DFT results

Compound & Space group & experiment & Method & Remark & Result \\
\hline
BaRu$_{2}$O$_{7}$ & #5 & - & DFT (r2SCAN) & - & highest magnetic moment on any atom 0.60 Bohr magnetons; magnetic polarization J 0.00 T; energy gain of the FM state over the most stable alternative spin configuration -18.2 meV per magnetic atom \\
USeS & #62 & net moment 0.363 μB/atom (at 2 K, by SQUID magnetometry, on a single crystal) & DFT (r2SCAN) & the magnetic order is undecided & highest magnetic moment on any atom 1.93 Bohr magnetons; magnetic polarization J 0.35 T; magnitude of the spin polarisation of the Fermi-level density of states 97 %; energy gain of the FM state over the most stable alternative spin configuration 3 meV per magnetic atom \\
Ba$_{2}$MnReO$_{6}$ & #166 & Ba2MnReO6 (Fm-3m): saturation moment per atom 0.391 μB & DFT (r2SCAN) & - & highest magnetic moment on any atom 4.05 Bohr magnetons; magnetic polarization J 0.17 T; magnitude of the spin polarisation of the Fermi-level density of states 100 % \\
ScVGe & #139 & - & DFT (r2SCAN) & - & highest magnetic moment on any atom 0.19 Bohr magnetons; magnetic polarization J 0.00 T; magnitude of the spin polarisation of the Fermi-level density of states 0.0 %; energy gain of the FM state over the most stable alternative spin configuration -6.7 meV per magnetic atom \\
Gd$_{2}$Ni$_{2}$Sn & #71 & - & DFT (r2SCAN) & - & highest magnetic moment on any atom 7.20 Bohr magnetons; magnetic polarization J 1.68 T; magnitude of the spin polarisation of the Fermi-level density of states 37 %; energy gain of the FM state over the most stable alternative spin configuration 30 meV per magnetic atom \\
PbEu$_{3}$Te$_{4}$ & #47 & - & r²SCAN+rVV10 & the magnetic order is undecided & highest magnetic moment on any atom 6.91 Bohr magnetons; magnetic polarization J 0.88 T; magnitude of the spin polarisation of the Fermi-level density of states 100 %; energy gain of the FM state over the most stable alternative spin configuration 1 meV per magnetic atom \\
Lu$_{2}$Fe$_{3}$Co & #194 & - & DFT (r2SCAN) & - & highest magnetic moment on any atom 2.63 Bohr magnetons; magnetic polarization J 0.89 T; magnitude of the spin polarisation of the Fermi-level density of states 7 %; energy gain of the FM state over the most stable alternative spin configuration 94 meV per magnetic atom \\
BaMnF4 & Cmc21 & ordered moment 4.8 μB (for Mn, neutron diffraction) & r²SCAN+U+rVV10 & - & highest magnetic moment on any atom 4.19 Bohr magnetons; magnetic polarization J 0.00 T; energy gain of the FM state over the most stable alternative spin configuration -16 meV per magnetic atom \\
Eu$_{3}$Be$_{2}$Si$_{4}$ & #189 & - & DFT (r2SCAN) & - & highest magnetic moment on any atom 6.77 Bohr magnetons; magnetic polarization J 1.39 T; magnitude of the spin polarisation of the Fermi-level density of states 70 %; energy gain of the FM state over the most stable alternative spin configuration 36 meV per magnetic atom \\
La2Th4Pb2C & I4/mmm & - & r²SCAN+rVV10 & the magnetic order is undecided & highest magnetic moment on any atom 0.07 Bohr magnetons; magnetic polarization J 0.06 T; magnitude of the spin polarisation of the Fermi-level density of states 4 %; energy gain of the FM state over the most stable alternative spin configuration 2 meV per magnetic atom \\
Cs$_{3}$HgMn$_{2}$Cl$_{9}$ & #166 & - & r²SCAN+U+rVV10 & - & highest magnetic moment on any atom 4.47 Bohr magnetons; magnetic polarization J 0.00 T; energy gain of the FM state over the most stable alternative spin configuration -20 meV per magnetic atom \\
RbFe(SO4)2 & C2/m & - & DFT (r2SCAN) & - & highest magnetic moment on any atom 3.97 Bohr magnetons; magnetic polarization J 0.00 T; energy gain of the FM state over the most stable alternative spin configuration -14 meV per magnetic atom \\